* P42/mnm MgF2(110) on Imma Zn2SnO4(100) [spinel (110)], fit 2: r2SCAN+rVV10 with HSE06 band edges VBO (MgF2 − Zn2SnO4) -3.86 eV, CBO (MgF2 − Zn2SnO4) 2.96 eV
* ZrPt2SSe5 (P3m1), +2.25% strain along [0001], no Poisson relaxation: r2SCAN+D3(BJ) lowest optical phonon frequency at Γ (imaginary shown as negative) 21.51 cm^-1
* CsAcO2 (R-3m): r²SCAN formation enthalpy -2.7 eV/atom
* Mn4FeO8 (C2/m): r2SCAN+U total magnetic moment per atom 0.8 μ_B/atom
* AlIrF6 (R-3): r²SCAN elastic tensor component C15 -21.8 GPa
* HfO2 (Pbcn): r²SCAN crystal density 9.51 g cm⁻³, crystal binding energy relative to isolated atoms 7.79 eV/atom; vs observed: HfO2 (phase not stated): density = 10.108 g/cm³ (X-ray diffraction), cohesive energy = 7.815 eV per atom (heats of formation)
* Li2PdSi (F-43m): r²SCAN formation enthalpy -0.5 eV/atom
* Ta2Se3 (P21/m), neutral vacant tantalum site (VTa), 2e site (0.32, 0.25, 0.5), under Ta-rich conditions: r²SCAN (remark: Another defect let the crystal relax to a form that is 5 meV per atom lower, so the crystal may be unstable, though in a metal so small a gain may come from the sampling of k-points) formation energy without structural relaxation 1.67 eV, change in total magnetic moment 0.0 Bohr magnetons
* CaP2O6 (C2/c): r²SCAN V/N 13 Å^3/atom; vs observed: CaP2O6 (Cc): volume = 13.07 Å³/atom (296 K, diffraction)
* NaAg3Bi2Ni4V6O24 (P-1): r2SCAN+U shear modulus 32 GPa, elastic modulus (E) 88 GPa
* MnHCl4 (C2/c): r2SCAN+U+rVV10 formation enthalpy -1.0 eV/atom
* Zr5Co2Au (I4/mcm): r²SCAN abs(m_spin) on Co (SOC) 0.61 Bohr magnetons
* Ca3HfZr2N6 (C2/m): GGA-PBEsol polycrystalline longitudinal elastic wave velocity vl 7.668 km s⁻¹, transverse elastic wave velocity in the polycrystal 4.714 km s⁻¹, Debye temperature (elastic) 660.2 K
* P63/mmc PtSb(10-10) on Fm-3m TaN(100): r2SCAN+rVV10 interface separation energy 1.39 J/m², smallest cross-interface atomic separation 2.43 angstrom, contact potential difference Φ(PtSb) − Φ(TaN) 1.46 eV
* NdCuOTe (P4/nmm): r²SCAN effective mass of electrons in the (001) plane 1.1 m_0, electron effective mass along [001] 0.65 m_0
* celsian (BaAl2Si2O8), absolute temperature 600 K: r²SCAN force from third-order IFCs as % of that from second-order IFCs at classical thermal displacements 19, Γ_4ph as a percentage of Γ_total for heat-carrying phonons 21, coherence contribution to lattice thermal conductivity in percent 58
* SrRh3Cu2 (P6/mmm): r²SCAN EFG tensor eigenvalue Vzz for Cu -3.30 ×10²¹ V/m², EFG asymmetry parameter η at the Cu site 0.00, magnitude of e²qQ/h at the Cu site 17.5 MHz, highest-frequency Cu NQR line 8.77 MHz
* orthorhombic GeAsSe(001) covered by orthorhombic CaMnO3(010): r2SCAN+rVV10 interface separation energy 0.601 J/m², smallest cross-interface atomic separation 2.74 angstrom, interface dipole Δ 1.56 eV
* alpha-YSF (P4/nmm): r²SCAN isochoric specific heat capacity (298 K) 0.478 J/(g K)
* CsGeTaS5 (P-1): r²SCAN crystal density 4.11 g cm⁻³, E_hull (compound itself excluded from the hull) -14 meV per atom, crystal binding energy relative to isolated atoms 4.44 eV/atom; vs observed: density = 4.363 g/cm³ (triclinic, calculated from X-ray cell)
* CaScIr (P4/nmm): r²SCAN C_abs/V of a small sphere in water (400–700 nm) 20 μm²/μm³, C_abs/V of a small sphere in water (700–1350 nm) 4.7 μm²/μm³
* amorphous Si50Al34P16 oxide: r2SCAN with HSE06's shift (remark: a learned potential made the glass) calculated Tauc gap energy ET 6.705 eV, index of refraction at 633 nm 1.516
* CuAu2 (I4/mmm): r²SCAN ε2^inter(0.5 eV) 38, ε2^inter(0.75 eV) 16, ε2^inter(1 eV) 6.5, ε2^inter(1.25 eV) 3.4, ε2^inter(1.5 eV) 1.9, ε2^inter(2 eV) 6.4
* Nb8Fe7IrSb8 (Imm2): r²SCAN compression modulus 149 GPa
* Co2PdTe4 (Fd-3m): HSE calculated electronic band gap 0.0 eV
* Y2ZnO4 (C2/m), valence-band holes: r2SCAN + spin-orbit coupling maximum power factor per unit relaxation time (PF/τ) at 300 K 6.1 ×10¹⁰ W/(m K² s), maximum power factor per unit relaxation time (PF/τ) at 600 K 12 ×10¹⁰ W/(m K² s)
* VMo5Cr4 (P4/mmm): r²SCAN lightness in the CIE L*a*b* color space 82, colour parameter a* 0.00, color parameter b* 1, C* value in CIELAB color space 1
* CsCl-type CoSi (Pm-3m): rMS-RPBEl total magnetic moment per atom 0.4 μ_B/atom
* Na4P4O12·4H2O (P-1): r2SCAN+rVV10 total magnetic moment per atom 0.0 μ_B/atom
* PbNiF6 (R-3): r2SCAN+U and HSE06 high-frequency dielectric constant 2.60, ε_ion 3.26, n 1.61, double refraction 0.026, sub-bandgap reflectance 0.055, electronic dipole polarizability 8.91 Å³ per formula unit
* C14H15FN4O4 (P-1): r2SCAN+rVV10 average partial charge on carbon by Bader partitioning 0.60 e, average partial charge on hydrogen by Bader partitioning 0.16 e, average partial charge on oxygen by Bader partitioning -1.21 e, average partial charge on nitrogen by Bader partitioning -1.32 e, average partial charge on fluorine by Bader partitioning -0.69 e
* TiPt7 (I4/mmm), (100) surface, 5.8 Å film: HSE density of states N(E) averaged over approximately EF ± 0.2 eV 0.666 states/eV per atom